MnTcO$_{3}$ (R-3, rhombohedral) (double counting: following, kelvin: 600) was studied in PBEsol+DMFT at 600 K, where its magnetic ions' share of the states at the poorer edge of the gap by DMFT, taken as 0 if there is no gap or a wide band sets it equals 53 %.
ScZrAl$_{4}$ (F-43m, cubic) was studied in r2SCAN, where its energy of formation equals -0.6 eV per atom.
Within PBEsol, ScAuSi (F-43m, cubic) is found to have a hole mass (harmonic mean over directions) of 0.358 m_e.
Na$_{2}$CdGeO$_{4}$ (Pc, monoclinic) was studied in r2SCAN, where its net moment equals 0.0 μB per atom.
Within PBEsol, a CdZn$_{4}$S$_{4}$Se(11-20) slab (R3m, rhombohedral) (7.9 Å film) (remark: doubtful: it includes the strain energy of another functional's geometry) is found to have a surface energy of 0.4 J/m².
Within r2SCAN, mercury indium selenide (C2/m, monoclinic) is found to have a mean electron mass of 0.10 electron masses.
Within LDA, Ga4As3Sb (I-42m) is found to have a volume of 23 Å³ per atom.
NH$_{4}$SbCl$_{6}$ (C2/c, monoclinic) was studied in r2SCAN+D4, where its density equals 2.63 g/cm³ and its energy above competing phases equals -50 meV/atom.
wurtzite CdS (P63mc) (at 1 GPa) was studied in HSE06, where its calculated smallest direct gap equals 2.036 eV. In experiments on CdS (P63mc) at ambient pressure, the band gap is 2.58 eV (at 1.3 K).
Within PBEsol, SrNi4Ga (P-6m2) is found to have a resistivity at 300 K of a square wire 8 nm wide of 34.8 μΩ cm.
Nb$_{4}$BAs$_{3}$ (R3m, rhombohedral) was studied in PBEsol with the coupling to phonons, where its Sommerfeld coefficient γ equals 8.11 mJ/(mol K²).
LiMgCdIn (F-43m, cubic) was studied in r2SCAN, where its energy of formation equals -0.2 eV per atom.